First-principles data

| compound | symmetry | case | theory | remark | result | measured |
|---|---|---|---|---|---|---|
| trigonal F6GeLiTl | #149 | - | hybrid DFT (HSE06) | - | computed smallest direct gap 6.571 eV | - |
| tetragonal As4BeGe2Zn | #82 | sheared by +2.25% between the [100] and [001] axes | DD-RSH-CAM | - | computed smallest direct gap 1.472 eV | - |
| Al4NP2As | Pm | on the lattice of Ga4NP2As | hybrid DFT (HSE06) | - | computed smallest direct gap 0.484 eV | - |
| triclinic Cs2HfNa2SSe3 | #1 | - | DFT (r2SCAN) | - | computed smallest direct gap 3.403 eV | - |
| rhombohedral MoO12Y6 | #148 | sheared by +4.5% between the [11-20] and [1-100] axes | hybrid DFT (HSE06) | - | computed smallest direct gap 3.703 eV | - |
| trigonal AlBP2 | #156 | -1% strain applied along the [11-20] axis | AM05 | - | computed smallest direct gap 1.267 eV | - |
| tetragonal GeS2 | #122 | +2.4% strain applied along the [110] axis | HLE16 | - | computed smallest direct gap 3.125 eV | - |
| cubic O6OsRb2Sr | #225 | lattice parameters set to K2SrOsO6 values | hybrid DFT (HSE06) | - | computed smallest direct gap 2.142 eV | - |
| InAl3AsSb3 | Pmm2 | - | r2SCANh | - | computed smallest direct gap 1.412 eV | - |
| Mg2ZnN2 | I4/mmm | -2.4% biaxial strain in the (100) plane | DFT (r2SCAN) | - | computed smallest direct gap 0.575 eV | - |
| monoclinic Pb5S2Te3 | #12 | - | hybrid DFT (HSE06) | - | computed smallest direct gap 1.067 eV; hole mass (harmonic mean over directions) 0.136 m_e | - |
| monoclinic KRbS5 | #8 | - | vdW-DF-C09 | - | computed smallest direct gap 0.941 eV | - |
| tetragonal CsMg2NaP2 | #99 | - | hybrid DFT (HSE06) | - | computed smallest direct gap 1.863 eV | - |
| cubic AgO3Ta | #221 | lattice parameters set to KTaO3 values | hybrid DFT (HSE06) | - | computed smallest direct gap 3.740 eV; hole mass (harmonic mean over directions) 1.492 m_e; shear modulus (Hill average) 101.2 GPa; Young's modulus (Hill average) 260.9 GPa; elastic constant C11 421.5 GPa; elastic constant C12 97.56 GPa | - |
| C18H12Br4 | P-1 | -1.2% biaxial strain in the (001) plane | HSE06+D3 | - | computed smallest direct gap 2.178 eV | - |
| RbAu2PSe4 | I222 | +2.25% biaxial strain in the (001) plane | optB88-vdW | - | computed smallest direct gap 1.542 eV | - |
| cubic K2O6TeTi | #225 | - | RS-DDH | - | computed smallest direct gap 3.387 eV | - |
| hexagonal BaMgOS | #186 | - | DD-RSH-CAM | - | computed smallest direct gap 5.783 eV | - |
| orthorhombic AlCuTe2 | #31 | - | B1WC | doubtful | computed smallest direct gap 1.148 eV | AlCuTe2 (I-42d): band gap 2.06 eV |
| tetragonal AlBr5Cs2 | #123 | - | hybrid DFT (HSE06) | - | computed smallest direct gap 3.844 eV | - |
| monoclinic LiNaO4Rb2Zn2 | #8 | - | hybrid DFT (HSE06) | - | computed smallest direct gap 3.309 eV | - |
| orthorhombic S3Sc2 | #70 | +1.6% strain applied along the [001] axis | LAK | - | computed smallest direct gap 1.667 eV | unstrained S3Sc2 (Fddd): band gap 2.8 eV |
| rhombohedral Cl3SnTl | #148 | - | hybrid DFT (HSE06) | - | computed smallest direct gap 4.180 eV | - |
| tetragonal Ag4Br5Na | #139 | -1.6% equibiaxial strain in (001) | vdW-DF-C09 | - | computed smallest direct gap 2.197 eV | - |
| W2SeS2Te | Cm | +0.5% uniaxial strain along [001] | vdW-DF-cx | - | computed smallest direct gap 0.680 eV | - |
| Mg2ZnO3 | Cc | - | GW (G0W0 from HSE06) | - | computed smallest direct gap 5.230 eV | - |
| rhombohedral AsK2PPb2 | #160 | - | DFT (r2SCAN) | - | computed smallest direct gap 0.801 eV | - |
| Pb5ZnSe2Te4 | P3m1 | - | PBEsol+U | - | computed smallest direct gap 0.813 eV | - |
| Sn2PtS6 | P-3m1 | - | hybrid DFT (HSE06) | - | computed smallest direct gap 2.367 eV | - |
| K2CdSnS4 | I-42m | at 3 GPa | DFT-LDA | - | computed smallest direct gap 2.199 eV | - |
| triclinic C3H5NTe2 | #2 | external pressure of 2 GPa | HSE06+D3 | - | computed smallest direct gap 2.676 eV | - |
| (010) monoclinic Cd2Pb2S3Te surface | #8 | 8.2 Å thick | HSEsol+SOC | doubtful: the cells may differ in a second way, such as a distortion that only some of them made, so their differences needn't come from the stated change | computed smallest direct gap 1.961 eV | - |